[r2SCAN] KFeO2 (#122): site magnetic moment (max.) = 3.50 μB, saturation magnetization = 0.00 T, energetic preference for ferromagnetism over the lowest-lying alternative ordering = -441 meV per magnetic atom; vs experiment: KFeO2 (Pbca): ordered moment = 3.91 μB (for Fe, neutron powder diffraction)
[r2SCAN] Pt2IrO6 (#12): site magnetic moment (max.) = 0.36 μB, saturation magnetization = 0.00 T, abs((N_↑ − N_↓)/(N_↑ + N_↓)) at EF = 0.00 %, energetic preference for ferromagnetism over the lowest-lying alternative ordering = -11 meV per magnetic atom
[r²SCAN+U] SrCa2MnAsF5 (P63mc): site magnetic moment (max.) = 3.98 μB, saturation magnetization = 0.00 T, energetic preference for ferromagnetism over the lowest-lying alternative ordering = -109 meV per magnetic atom
[r²SCAN+U] Sr2CoPdO4 (P4/mmm): site magnetic moment (max.) = 2.41 μB, saturation magnetization = 0.00 T, energetic preference for ferromagnetism over the lowest-lying alternative ordering = -37 meV per magnetic atom
[r²SCAN+U] Cu2V2O7 (#2): site magnetic moment (max.) = 0.72 μB, saturation magnetization = 0.00 T, energetic preference for ferromagnetism over the lowest-lying alternative ordering = -4 meV per magnetic atom; vs experiment: Cu2V2O7 (Fdd2): ordered moment = 0.93 μB (for Cu, neutron diffraction)
[r2SCAN] K3IrO5 (C2/m): site magnetic moment (max.) = 0.60 μB, saturation magnetization = 0.00 T, energetic preference for ferromagnetism over the lowest-lying alternative ordering = -11 meV per magnetic atom
[PBEsol] CaNi4B (#191) (remark: the magnetic order is undecided): site magnetic moment (max.) = 0.39 μB, saturation magnetization = 0.08 T, abs((N_↑ − N_↓)/(N_↑ + N_↓)) at EF = 26 %, energetic preference for ferromagnetism over the lowest-lying alternative ordering = -1 meV per magnetic atom
[r²SCAN+U] Ba15SrCu8O24 (#5): site magnetic moment (max.) = 0.50 μB, saturation magnetization = 0.00 T
[r2SCAN] NiSbO4 (#109): site magnetic moment (max.) = 1.01 μB, saturation magnetization = 0.19 T, abs((N_↑ − N_↓)/(N_↑ + N_↓)) at EF = 100 %, energetic preference for ferromagnetism over the lowest-lying alternative ordering = 48 meV per magnetic atom
[HSE06] La2VO5 (Pnma) (remark: the magnetic order is undecided): site magnetic moment (max.) = 0.72 μB, saturation magnetization = 0.00 T, energetic preference for ferromagnetism over the lowest-lying alternative ordering = 0.0 meV per magnetic atom
[r²SCAN+rVV10] La2TiWS6 (#11) (remark: the magnetic order is undecided): site magnetic moment (max.) = 0.64 μB, saturation magnetization = 0.05 T, abs((N_↑ − N_↓)/(N_↑ + N_↓)) at EF = 36 %
[r²SCAN+U] Fe2V2O7 (#43): site magnetic moment (max.) = 3.34 μB, saturation magnetization = 0.00 T, energetic preference for ferromagnetism over the lowest-lying alternative ordering = -2.3 meV per magnetic atom
[r2SCAN] Ti2PbO (#63): site magnetic moment (max.) = 0.39 μB, saturation magnetization = 0.04 T, abs((N_↑ − N_↓)/(N_↑ + N_↓)) at EF = 12 %, energetic preference for ferromagnetism over the lowest-lying alternative ordering = -4.5 meV per magnetic atom
[r²SCAN+U] CoGaNbO6 (#149): site magnetic moment (max.) = 0.91 μB, saturation magnetization = 0.00 T, energetic preference for ferromagnetism over the lowest-lying alternative ordering = -14 meV per magnetic atom
[r2SCAN] BaRe2O6 (#55): site magnetic moment (max.) = 0.57 μB, saturation magnetization = 0.00 T, abs((N_↑ − N_↓)/(N_↑ + N_↓)) at EF = 0.00 %, energetic preference for ferromagnetism over the lowest-lying alternative ordering = -20 meV per magnetic atom
[r²SCANh] MgFe3Cr8O16 (#115) (remark: the magnetic order is undecided): site magnetic moment (max.) = 3.30 μB, saturation magnetization = 0.00 T, energetic preference for ferromagnetism over the lowest-lying alternative ordering = -45 meV per magnetic atom
[r²SCAN+rVV10] Al2Sn3N4 (#164) (remark: the magnetic order is undecided): site magnetic moment (max.) = 0.06 μB, saturation magnetization = 0.01 T, abs((N_↑ − N_↓)/(N_↑ + N_↓)) at EF = 50 %
[r²SCAN+U] Ni4Nb2O9 (P-3c1): site magnetic moment (max.) = 1.69 μB, saturation magnetization = 0.00 T, energetic preference for ferromagnetism over the lowest-lying alternative ordering = -9 meV per magnetic atom
[r²SCAN+U] Mn2ThO6 (#162): site magnetic moment (max.) = 2.58 μB, saturation magnetization = 0.00 T, energetic preference for ferromagnetism over the lowest-lying alternative ordering = -7 meV per magnetic atom
[r2SCAN] Ti5SiSb3 (#62) (remark: the magnetic order is undecided): site magnetic moment (max.) = 0.08 μB, saturation magnetization = 0.01 T, abs((N_↑ − N_↓)/(N_↑ + N_↓)) at EF = 2 %, energetic preference for ferromagnetism over the lowest-lying alternative ordering = 0.0 meV per magnetic atom
[r2SCAN] NbNi15Sb4 (#123) (remark: the magnetic order is undecided): site magnetic moment (max.) = 0.24 μB, saturation magnetization = 0.10 T, abs((N_↑ − N_↓)/(N_↑ + N_↓)) at EF = 5 %, energetic preference for ferromagnetism over the lowest-lying alternative ordering = 0.0 meV per magnetic atom
[r²SCAN+U] Cu2NiMn3O8 (#12): site magnetic moment (max.) = 2.79 μB, saturation magnetization = 0.49 T, energetic preference for ferromagnetism over the lowest-lying alternative ordering = -16 meV per magnetic atom; vs experiment: CuNi0.5Mn1.5O4 (alloy, spinel): saturation moment per atom = 0.45 μB (4.2 K)
[r²SCAN+U] FeGaRh2O6 (#146) (remark: the magnetic order is undecided): site magnetic moment (max.) = 3.93 μB, saturation magnetization = 0.57 T, energetic preference for ferromagnetism over the lowest-lying alternative ordering = 0.0 meV per magnetic atom
[r2SCAN] Li3CoFeS4 (#1): site magnetic moment (max.) = 3.53 μB, saturation magnetization = 0.14 T, energetic preference for ferromagnetism over the lowest-lying alternative ordering = -243 meV per magnetic atom